Laboratory data

| compound | unit-cell volume, measured |
|---|---|
| ScFe2 (P63/mmc, 12 atoms per cell, 300 K, powder XRD) | 174.3 Å³, or 14.53 Å³ per atom |
| MnC6O2N8H12 (C2/c, 116 atoms per cell, 99 K, diffraction) | 1173 Å³, or 10.11 Å³ per atom |
| Na2ThF6 (β2, hexagonal, P321, Z = 1) | 118.4 Å³, or 13.15 Å³ per atom |
| Cs6Ho21Te34Cl (C2/m, 124 atoms per cell, 293 K, diffraction) | 4506 Å³, or 36.34 Å³ per atom |
| FeO (wüstite, Fm-3m, Z = 4, stoichiometric, made at high pressure) | 80.79 Å³, or 10.10 Å³ per atom |
| YbBiPt (F-43m, 12 atoms per cell, powder) | 285.4 Å³, or 23.78 Å³ per atom |
| C8H24N6NiO4 (P-1, Z = 1, 296 K, diffraction) | 362.4 Å³, or 8.43 Å³ per atom |
| HoAs (NaCl type, Fm-3m, 8 atoms per cell) | 192 Å³, or 24.00 Å³ per atom |
| Ag3AsO4 (cubic (H2_1), P-43n, Z = 2) | 229.2 Å³, or 14.33 Å³ per atom |
| CsPbI3 (Pnma, Z = 4, single crystal, 295 K, single-crystal X-ray diffraction) | 890.2 Å³, or 44.51 Å³ per atom |
| Re (hcp, P63/mmc, 2 atoms per cell, 298 K) | 29.42 Å³, or 14.71 Å³ per atom |
| Rb3P3H5N (Pbca, Z = 8, 123 K, diffraction) | 1890 Å³, or 19.69 Å³ per atom |
| MnB2 (hexagonal, P6/mmm, 3 atoms per cell) | 23.81 Å³, or 7.94 Å³ per atom |
| KCoF3 (perovskite, Pm-3m, 5 atoms per cell, cubic perovskite cell) | 67.92 Å³, or 13.58 Å³ per atom |
| ZrPt8 (I4/mmm, 18 atoms per cell, polycrystal, X-ray diffraction at room temperature) | 280.1 Å³, or 15.56 Å³ per atom |
| C7H4O (P21/c, 48 atoms per cell, diffraction) | 473.6 Å³, or 9.87 Å³ per atom |